First-principles data

We ran MACE-MPA-0 (machine-learned potential) on Ti2ZnGa3 in Cmmm (-1% axial strain in the [100] direction) and found that its average volume per atom is 15.4 Å³/atom.
Experiment gives Cu2ZnGeSe4 (I-42m) a volume of 21.73 Å³/atom (diffraction). When Cu2ZnGeSe4 in Aem2 is calculated with DFT-r2SCAN, the average volume per atom is 21.8 Å³/atom.
When C15H5BBr2Cl4F2N2O in P-1 is calculated with r2SCAN+rVV10, the average volume per atom is 13.8 Å³/atom.
When MnNiAl2 in P4/mmm is calculated with DFT-r2SCAN, the average volume per atom is 12.7 Å³/atom.
We ran DFT-PBEsol on Li2Zn in Cmcm and found that its average volume per atom is 15.1 Å³/atom.
In the lab, AgCNS (C2/c) shows a volume of 18.00 Å³/atom (293 K, diffraction). We ran DFT-PBEsol on AgCNS in Cm (remark: doubtful: it relaxed to a cell whose proportions differ from the given one's by over 8%) and found that its average volume per atom is 21.7 Å³/atom.
When Ni2PtCu in I4/mmm is calculated with DFT-r2SCAN, the average volume per atom is 12.1 Å³/atom.
When Fe3NiPt12 in P4/mmm is calculated with DFT-r2SCAN, the average volume per atom is 14.6 Å³/atom.